First-principles data

Y5RuCu4, (110) film, about 7 Å thick by DFT (PBEsol) => a-axis lattice constant 4.824 Å, lattice parameter b 17.06 Å, mean nearest-neighbour distance 2.852 Å, separation of the outermost nuclei along the surface normal 4.874 Å
hcp Zn by HSEsol => a-axis lattice constant 2.605 Å, c-axis lattice parameter 4.969 Å [experimental value: a = 2.665, c = 4.947 Å (293 K)]
wurtzite CdSe (space group P63mc), substitutional Ge impurity at the Cd site, 1 in 18 by DFT (r2SCAN) => a-axis lattice constant 4.344 Å, c-axis lattice parameter 7.101 Å, average distance from the dopant site to its 4 nearest neighbors 2.708 Å, relative change in volume per atom 0.528 %
SrSi2-type BaSi2, substitutional Eu impurity at the Ba site, 1 in 8 by DFT (PBEsol) => a-axis lattice constant 6.625 Å, average distance from the dopant site to its 8 nearest neighbors 3.265 Å, relative change in volume per atom -1.695 %
Sm4GaSbS9 (space group Aea2) by DFT (LDA) => a-axis lattice constant 13.436 Å, lattice parameter b 13.693 Å, c-axis lattice parameter 13.983 Å [experimental value: a = 13.64, b = 13.983, c = 14.166 Å (293 K, diffraction, on the paper's own axes)]
V4Ru8Ga3Si (space group Pmmm) by DFT (r2SCAN) => a-axis lattice constant 5.956 Å, lattice parameter b 5.957 Å, c-axis lattice parameter 5.975 Å, density 9.790 g/cm3, mean nearest-neighbour distance 2.574 Å, shortest Si–neighbor distance in the first coordination shell 2.568 Å
LaAuS2 (space group Pnnm), Te substituting for S, 1 in 16 by DFT (r2SCAN) => a-axis lattice constant 6.336 Å, lattice parameter b 7.398 Å, c-axis lattice parameter 4.479 Å, average distance from the dopant site to its nearest neighbor 2.574 Å, relative change in volume per atom 1.965 %
Nb8Re (space group I4/mmm) by DFT (r2SCAN) => a-axis lattice constant 9.858 Å, c-axis lattice parameter 3.251 Å, density 9.771 g/cm3, mean nearest-neighbour distance 2.804 Å, shortest Nb–neighbor distance in the first coordination shell 2.782 Å, longest Nb bond length in the first coordination shell 3.333 Å
Y5Si3 (space group P63/mcm) by rVV10 => a-axis lattice constant 8.474 Å, c-axis lattice parameter 6.393 Å [experimental value: a = 8.403, c = 6.303 Å (Mn5Si3 type)]
TaP (space group I41md) by DFT (r2SCAN) => a-axis lattice constant 3.322 Å, c-axis lattice parameter 11.41 Å, density 11.18 g/cm3, mean nearest-neighbour distance 2.525 Å, shortest P–neighbor distance in the first coordination shell 2.525 Å, longest P bond length in the first coordination shell 2.534 Å [experimental value: a = 3.32, c = 11.34 Å (body-centred tetragonal, non-centrosymmetric, single crystal, 300 K, x-ray diffraction), density = 11.143 g/cm³ (X-ray)]
AuBiTe (space group C2/c), +2.4% biaxial strain in the (001) plane by hybrid DFT (HSE06) => a-axis lattice constant 12.46 Å, lattice parameter b 4.846 Å, density 9.610 g/cm3, mean nearest-neighbour distance 2.752 Å, shortest Au–neighbor distance in the first coordination shell 2.730 Å, longest Au bond length in the first coordination shell 3.476 Å
phase III KNO3 by DFT (r2SCAN) => a-axis lattice constant 5.454 Å, c-axis lattice parameter 8.694 Å, density 2.248 g/cm3, mean nearest-neighbour distance 1.565 Å, shortest O–neighbor distance in the first coordination shell 1.262 Å, longest O bond length in the first coordination shell 1.262 Å [experimental value: a = 5.47, c = 8.992 Å (298 K, diffraction); KNO3 (niter, orthorhombic, Pnma): density = 2.1 g/cm³]
lorandite (TlAsS2) by optB88-vdW => a-axis lattice constant 6.158 Å, lattice parameter b 11.508 Å, c-axis lattice parameter 12.477 Å, unit cell parameter beta 104.89 deg
Co5Pt3Ni6 (space group P3m1), Al substituting for Ni (site 5 of 6), 16.7% Al by DFT (r2SCAN) => a-axis lattice constant 2.616 Å, c-axis lattice parameter 28.73 Å, average distance from the dopant site to its 12 nearest neighbors 2.563 Å, relative change in volume per atom 1.650 %
V3Ti (space group Cmmm) by DFT (PBEsol) => a-axis lattice constant 4.246 Å, lattice parameter b 4.228 Å, c-axis lattice parameter 6.172 Å, density 6.016 g/cm3, mean nearest-neighbour distance 2.576 Å, average distance from Ti to its 8 nearest neighbors 2.710 Å
Y2GeCl2 (space group C2/m) by r2SCAN+D3(BJ) => a-axis lattice constant 7.042 Å, lattice parameter b 4.069 Å, c-axis lattice parameter 9.150 Å, density 4.070 g/cm3, mean nearest-neighbour distance 2.819 Å, average distance from Cl to its 3 nearest neighbors 2.813 Å
La4GeSi3 (space group Pmm2) by DFT (r2SCAN) => a-axis lattice constant 4.025 Å, lattice parameter b 4.611 Å, c-axis lattice parameter 11.29 Å, density 5.645 g/cm3, mean nearest-neighbour distance 2.861 Å, average distance from La to its 7 nearest neighbors 3.219 Å
ScHfAu4 (space group C2/m) by DFT (r2SCAN) => a-axis lattice constant 9.400 Å, lattice parameter b 3.562 Å, c-axis lattice parameter 7.077 Å, density 15.30 g/cm3, mean nearest-neighbour distance 2.879 Å, lattice angle β of the conventional cell 112.1 deg
B1 CrN by PBE0 => a-axis lattice constant 4.141 Å [experimental value: a = 4.149 Å (face centred cubic)]
Ta3W3Mo2 (space group P-1) by DFT (r2SCAN) => a-axis lattice constant 3.204 Å, lattice parameter b 4.551 Å, c-axis lattice parameter 9.466 Å
Pt5S2Se3Te5 (space group P3m1), substitutional Sb impurity at the Te site (site 4 of 5), 1 in 15 by r2SCAN+D3(BJ) => a-axis lattice constant 3.872 Å, c-axis lattice parameter 25.12 Å, average distance from the dopant site to its 3 nearest neighbors 2.645 Å, relative change in volume per atom -0.528 %
Ru3Rh2Co7 (space group P3m1), substitutional Ag impurity at the Ru site (site 1 of 3), 11.1% Ag by DFT (PBEsol) => a-axis lattice constant 2.605 Å, c-axis lattice parameter 24.43 Å, average distance from the dopant site to its 12 nearest neighbors 2.611 Å, relative change in volume per atom 1.160 %
TiNbMoCu (space group Pmmm) by DFT (r2SCAN) => a-axis lattice constant 3.234 Å, lattice parameter b 5.966 Å, c-axis lattice parameter 12.86 Å, density 8.040 g/cm3, mean nearest-neighbour distance 2.710 Å, shortest Ti–neighbor distance in the first coordination shell 2.682 Å
Ta6Mo5Co (space group Immm) by DFT (r2SCAN) => a-axis lattice constant 4.512 Å, lattice parameter b 6.373 Å, c-axis lattice parameter 13.55 Å, density 13.85 g/cm3, mean nearest-neighbour distance 2.746 Å, minimum atomic pair distance r_min 2.724 Å